According to r2SCAN meta-GGA, Cr2Rh6Pd [C2/m] has a states at the Fermi level per eV per atom of its element (Cr 3d) of 0.81, a states at the Fermi level per eV per atom of its element (Rh 4d) of 0.90 and a states at the Fermi level per eV per atom of its element (Pd 4d) of 0.62. At the HSE06+D3 level, AsSeCl [P3m1] (at 4 GPa) shows a lowest optical phonon at the zone centre (negative if imaginary) of 112.4 cm⁻¹. According to RPA@r²SCAN, BiSnIn [I4mm] (remark: doubtful: it includes the strain energy of another functional's geometry) has a formation energy of 0.10 eV per atom. At the r2SCAN meta-GGA level, Zr₃Hf [Pmm2] shows a states at the Fermi level per eV per atom of its element (Hf 5d) of 0.54 and a states at the Fermi level per eV per atom of its element (Zr 4d) of 0.66. According to r²SCAN+U, Cr₂Ga₂Bi₂O₉ [Pbam] has a distance to the next valence band of its spin of 0.00 eV. At the r²SCAN shifted to the HSE06 gap level, HfAg₂TeO₆ [R3] shows a refractive index at 589 nm (across c) of 2.11 and a refractive index at 589 nm (along c) of 2.07. According to r²SCAN+rVV10, SrRbAsCl₆ [P312] has a hole mass (in the ab plane) of 23 m_e and a hole mass (along c) of 6.1 m_e. According to r2SCAN meta-GGA, NaPO₃ [P1̄] has a volume of 12.6 Å³ per atom. In the lab, NaPO3 (P21/c) shows a volume of 13.00 Å³/atom (diffraction). At the r2SCAN meta-GGA level, K₂PF₈ [C2/m] shows a mean Bader charge (K) of 0.92 e, a mean Bader charge (P) of 4.00 e and a mean Bader charge (F) of -0.73 e. At the HSE06 hybrid DFT level, a random substitutional alloy of Cu₂CdGeTe₃Se [I4̄2m] shows a calculated band gap with spin-orbit coupling of 0.55 eV, a calculated gap bowing of 0.25 eV and a bowing with spin-orbit coupling of 0.45 eV. According to optB86b-vdW, Mo₂SiSe₂S₄ [Pc] has a formation energy of -0.73 eV per atom. At the r²SCAN shifted to the HSE06 gap level, BaCuCrS3 [P21/m] shows a calculated onset above band gap of 0.15 eV, an onset of direct absorption at 10 per μm of 2.52 eV, a direct absorption at 589 nm of 2.9 per μm and an efficiency of an ideal solar cell 0.5 μm thick by direct absorption of 25.0 %. According to vdW-DF-cx, LaCaTeSe [P4mm] (2/2 SL) has a calculated band gap of 0.00 eV. At the r2SCAN meta-GGA level, the (201̄) Bi₆ZnO₁₆S₂ surface [C2] (terminated by Bi over O, from the bulk band edges) shows a surface electron affinity of 2.08 eV. At the r2SCAN meta-GGA level, TiZrHf₂O₈ [Cmmm] shows a calculated smallest direct gap of 3.034 eV. According to r²SCAN+rVV10 with HSE06 band edges, CaAgAs(0001) deposited on CaCrO₄(100) has a valence offset (film less substrate) of 3.65 eV. According to DFT-LDA, PbGe₁₄Si [P3m1] has a formation energy of 0.07 eV per atom. At the r²SCAN+SOC level, holes in Rb2PbO3 [Cmc21] (remark: The holes are so heavy that they may hop rather than move in bands, which the calculation assumes) shows a Seebeck coefficient at 300 K (doping 1e+18 per cm³) of 784 μV/K, a Seebeck coefficient at 300 K (doping 1e+19 per cm³) of 585 μV/K, a Seebeck coefficient at 300 K (doping 1e+20 per cm³) of 388 μV/K and a Seebeck coefficient at 300 K (doping 1e+21 per cm³) of 199 μV/K. According to r²SCAN+rVV10, LiC₅H₃O₄N₂·H₂O [P1] has a nearest neighbours (O–H) of 0.98 Å, a nearest neighbours (N–H) of 1.03 Å, a nearest neighbours (C–H) of 1.08 Å, a nearest neighbours (C–O) of 1.23 Å, a nearest neighbours (C–C) of 1.36 Å and a nearest neighbours (Li–O) of 1.88 Å. According to r²SCAN+U, FeO [Immm] has a density of 5.84 g/cm³. When FeO (Fm-3m) is measured, the density is 5.74 g/cm³. According to r²SCAN+U, CuNa₄O₃ [Cc] has an energy above hull of 28 meV/atom and a density of 2.93 g/cm³. According to r²SCAN+rVV10, RbCuInBr6 [P1] has a net magnetic moment of 0.00 μB per atom. At the r2SCAN meta-GGA level, Au₃Sc₄Ge [R3̄m] shows a colour CIELAB (L*) of 68, a colour CIELAB (a*) of 0.00, a colour CIELAB (b*) of -5 and a colour CIELAB (C*) of 5. According to r2SCAN meta-GGA, Ga₂LaGe [P4/mmm] has a states at the Fermi level of 0.46 per eV per atom.